Calculated properties

Crystal & Symmetry & System & experiment & Theory & Remark & Result \\
\hline
Ni$_{5}$GeTe$_{2}$ & I4/mmm, tetragonal & - & - & r2SCAN+rVV10 & - & reflectance (450 nm) 51 %; reflectance (550 nm) 62 %; reflectance (633 nm) 64 %; reflectance (650 nm) 64 % \\
CaScO(BO3) & Pnma & holes & - & r2SCAN + SOC & - & Seebeck coefficient at 900 K (doping 1e+18 per cm³) 783 μV/K; Seebeck coefficient at 900 K (doping 1e+19 per cm³) 585 μV/K; Seebeck coefficient at 900 K (doping 1e+20 per cm³) 387 μV/K; Seebeck coefficient at 900 K (doping 1e+21 per cm³) 195 μV/K \\
hafnium oxysulfide (HfOS) & P2$_{1}$3, cubic & electrons in the conduction band & - & r2SCAN + SOC & - & highest power factor over relaxation time (300 K) 15 ×10¹⁰ W/(m K² s); highest power factor over relaxation time (600 K) 38 ×10¹⁰ W/(m K² s); highest power factor over relaxation time (900 K) 57 ×10¹⁰ W/(m K² s) \\
SnIn$_{5}$Ca$_{6}$ & Cmmm, orthorhombic & - & - & r2SCAN & - & absorption of a small sphere in water (400 to 700 nm) 24 μm²/μm³; absorption of a small sphere in water (700 to 1350 nm) 5.3 μm²/μm³ \\
Mn$_{2}$BeMgTe$_{4}$ & Cm, monoclinic & - & - & r2SCAN & - & magnetic moment 0.00 μB per atom \\
La$_{3}$P$_{2}$Se & Immm, orthorhombic & - & - & r2SCAN+rVV10 & - & elastic constant (C11) 137 GPa; elastic constant (C12) 25.3 GPa; elastic constant (C13) 73.0 GPa; elastic constant (C22) 185 GPa; elastic constant (C23) 25.2 GPa; elastic constant (C33) 136 GPa \\
MnAs3O9 & C2221 & - & - & r2SCAN+U & - & electron mass (along b) 0.69 m_e; electron mass (along a) 0.80 m_e \\
Al$_{2}$AgMgSc$_{4}$ & R$\bar{3}$m, rhombohedral & - & - & r2SCAN & - & reflectance (450 nm) 50 %; reflectance (550 nm) 55 %; reflectance (633 nm) 55 %; reflectance (650 nm) 55 % \\
lanthanum(III) bromide (LaBr$_{3}$) & R$\bar{3}$, rhombohedral & - & - & rVV10 & - & bulk modulus 10 GPa \\
CdIn2GeSb2As2 & Fmm2, #42 & - & - & r2SCAN & - & transverse speed of sound in a polycrystal 2.116 km/s; elastic Debye temperature 226.0 K \\
theta-aluminium oxide & - & O interstitial & - & DD-RSH-CAM & further charges may be stable & zero phonon line (hole capture at charge -1) 4.81 eV; relaxation energy (hole capture at charge -1) 3.17 eV; mean phonon energy (hole capture at charge -1) 57 meV; lower bound on the Huang Rhys factor (hole capture at charge -1) 55.6; classical barrier to nonradiative capture (hole capture at charge -1) 0.21 eV; emission peak if radiative (hole capture at charge -1) 1.64 eV \\
In$_{2}$O$_{2}$F$_{6}$ & Fmmm, orthorhombic & - & - & r2SCAN+rVV10 & - & other spins edge below the valence band top 2.75 eV; other spins edge above the conduction band bottom 0.03 eV \\
wurtzite-kesterite ZnAg$_{2}$SiS$_{4}$ & - & - & optical gap 3.28 eV & HSE06 & - & calculated band gap 2.93 eV \\
In$_{2}$ZnMg$_{8}$ & Immm, orthorhombic & - & - & r2SCAN & - & absorption of a small sphere in water (400 to 700 nm) 6.2 μm²/μm³; absorption of a small sphere in water (700 to 1350 nm) 2.4 μm²/μm³ \\
B2 VRu & Pm-3m & neutral V vacancy, V-rich & - & r2SCAN & - & unrelaxed formation energy 1.69 eV; change of net moment -3.9 μB \\
YZrCo8B2 & Cmmm & - & - & r2SCAN & - & volume 12.0 Å³ per atom \\
L10 CoPt & P4/mmm & dilute Pd solute & - & r2SCAN & it replaces Co; with a chemical potential of -0.1 eV for the replaced atom & heat of solution from its element 0.08 eV \\
AgNaBr$_{4}$ & P2$_{1}$/c, monoclinic & - & - & r2SCAN+rVV10 & - & hole mass (at 5° from c) 1.4 m_e; hole mass (at 5° from the normal to the bc plane) 5.0 m_e; hole mass (along b) 5.5 m_e \\
Tl2TmYSe4 & P2/m & - & - & r2SCAN+rVV10 & 4f levels left out & calculated band gap 1.37 eV \\
Pt$_{2}$FeMg & P4/mmm, tetragonal & -0.5% equibiaxial strain in (001) & - & HSE06 & without LO-TO splitting & highest zone-center phonon 302 cm⁻¹ \\
hafnium orthosilicate (HfSiO$_{4}$) & I4$_{1}$/amd, tetragonal & biaxially strained by +3% in the (001) plane, cell otherwise fixed & unstrained HfSiO4 (phase not stated): electronic permittivity 3.8 & r2SCAN & - & lowest optical phonon at the zone centre (negative if imaginary) 143.6 cm⁻¹; mean electronic relative permittivity 3.701; long-wavelength refractive index (mean over directions) 1.924; birefringence (extraordinary less ordinary index) 0.074 \\
Ir$_{5}$Fe$_{2}$V & Fmm2, orthorhombic & - & - & r2SCAN & - & mean Bader basin volume (V) 8.7 Å³; mean Bader basin volume (Fe) 9.6 Å³; mean Bader basin volume (Ir) 16.1 Å³ \\
HgCo2S4 & Fd-3m & (311) surface, no spin & - & r2SCAN+rVV10 & - & work function 5.11 eV \\
La$_{8}$Sb$_{3}$P$_{3}$ & C2, monoclinic & - & - & r2SCAN+rVV10 & - & states at Fermi level with spin-orbit coupling 0.83 per eV per atom \\
LaIrI & P-3m1 & - & - & r2SCAN+rVV10 & - & states at the Fermi level per eV per atom of its element (La 5d) 0.12; states at the Fermi level per eV per atom of its element (La 4f) 0.025; states at the Fermi level per eV per atom of its element (Ir 5d) 0.45; states at the Fermi level per eV per atom of its element (I 5p) 0.041 \\
Zr2CoGa3 & P63/mmc & - & - & r2SCAN & - & interband ε2 (0.5 eV) 36; interband ε2 (0.75 eV) 44; interband ε2 (1 eV) 45; interband ε2 (1.25 eV) 33; interband ε2 (1.5 eV) 23; interband ε2 (2 eV) 19 \\
La2ScTiS6 & P21/c & - & - & r2SCAN & without LO-TO splitting & highest zone-center phonon 359 cm⁻¹ \\
cubic FeCo(110)/cubic SiC$_{2}$N$_{4}$(110) & - & - & - & r2SCAN+rVV10 & - & shortest distance across 2.02 Å; interface dipole 0.51 eV \\
Ti$_{2}$ScBa$_{3}$O$_{9}$ & P$\bar{3}$m1, trigonal & - & - & r2SCAN & - & reflectance (450 nm) 16 %; reflectance (550 nm) 14 %; reflectance (633 nm) 13 %; reflectance (650 nm) 13 % \\
SnMnSr & P4/nmm, tetragonal & neutral Sn monovacancy, 24-site supercell & - & PBEsol & - & largest spin moment on one atom 3.757 μB \\
PuCa$_{2}$RbCl$_{8}$ & P2/m, monoclinic & - & - & r2SCAN+rVV10 & - & electron density of states mass 11 m_e; effective density of conduction states at 300 K 9.2e+20 per cm³; distance to the next conduction band of its spin 0.00 eV; distance to the conduction bottom of the other spin 1.61 eV; hole density of states mass 15 m_e; effective density of valence states at 300 K 1.5e+21 per cm³ \\
spodumene (AlLiSi$_{2}$O$_{6}$) & - & - & volume 9.73 Å³/atom (297 K, diffraction) & PBEsol & - & volume 9.8 Å³ per atom \\